DFT results

Task: estimate the PBEsol result for cooperite (PtS) (at 2.5 gigapascals) (remark: doubtful).
Answer: linear thermal expansion coefficient perpendicular to the c axis at 300 K 1.468 ppm/°C

In experiments on V2O5 (Pmmn), the volume is 12.91 Å³/atom (diffraction).
Q: What does r2SCAN+rVV10 give for α-V2O5?
A: The V/N is 12.3 A^3/atom.

Task: estimate the PBE result for SnSi7C8 in R3m (-1% biaxial strain in the (0001) plane).
Answer: V/N 11.0 A^3/atom

Task: estimate the r²SCAN result for the scandium magnesium hydride Sc2MgH2 in I4/mmm.
Answer: r2SCAN electron-phonon resistivity at 300 K in the lowest-resistivity direction 17.55 micro-ohm cm